DFT results

cubic Mo3Cd (#223); HSE06; atomic volume 16.1 Å3/atom
tetragonal Ba2CoNaN (#123); LDA; atomic volume 23.2 Å3/atom
tetragonal MgZr4N5 (#87); PET-OMat-S (machine-learned potential); atomic volume 11.8 Å3/atom
tetragonal Ti6MoW3Al2 (#107); PBEsol; atomic volume 15.7 Å3/atom
monoclinic HfSnS2Se2 (#12); r2SCAN+rVV10; atomic volume 24.7 Å3/atom
Ta2AlC MAX phase (#194); BEEF-vdW; atomic volume 14.4 Å3/atom
tetragonal Nb2ReO3 (#123); r²SCAN; atomic volume 12.1 Å3/atom
monoclinic Ti4Mo3 (#8), pressure: 5 GPa; EAM (force field); atomic volume 16.1 Å3/atom
monoclinic Ba2Sn(OH)8 (#14); r²SCAN; atomic volume 11.0 Å3/atom
trigonal HfNb2C3 (#164); r²SCAN; atomic volume 11.6 Å3/atom
orthorhombic MgCdCu4O6 (#25); r²SCAN; atomic volume 10.8 Å3/atom
tetragonal MgHgTe2 (#122); r2SCAN+rVV10; atomic volume 34.0 Å3/atom
hexagonal TaRu3 (#194); MS-PBEl; atomic volume 14.5 Å3/atom
monoclinic Na2ZnFeF6 (#12), 1:1 superlattice; MACE-MPA-0 (machine-learned potential); atomic volume 12.5 Å3/atom
tetragonal BaCuTe2 (#129); r2SCANh; atomic volume 31.1 Å3/atom
trigonal Tl2Ni3PdSe6 (#164); r²SCAN; atomic volume 22.2 Å3/atom
tetragonal Y2FeGa8 (#123); r²SCAN; atomic volume 18.0 Å3/atom
trigonal TaW2S4Se2 (#156), +1.5% isotropic strain within the (0001) plane; r2SCAN+D3(BJ); atomic volume 20.3 Å3/atom
YSc2N3 (P-3m1); HSE06; atomic volume 12.4 Å3/atom
Ba3CuZn3 (Imm2); r²SCAN; atomic volume 31.8 Å3/atom
cubic LiCo2Si (#225); PBEsol; atomic volume 9.9 Å3/atom
scheelite lanthanum niobate, -0.8% isotropic strain within the (001) plane; PBEsol; atomic volume 13.7 Å3/atom [observed: unstrained LaNbO4 (C2/c): volume 13.95 Å³/atom (diffraction)]
A15 Mo3Pt (#223), -2% isotropic strain within the (001) plane; MACE-MPA-0 (machine-learned potential); atomic volume 15.4 Å3/atom [observed: unstrained Mo3Pt (Pm-3n): volume 15.50 Å³/atom (diffraction)]
orthorhombic BaZn2P2 (#69); HSE06; atomic volume 20.7 Å3/atom [observed: BaZn2P2 (I4/mmm): volume 21.37 Å³/atom (diffraction)]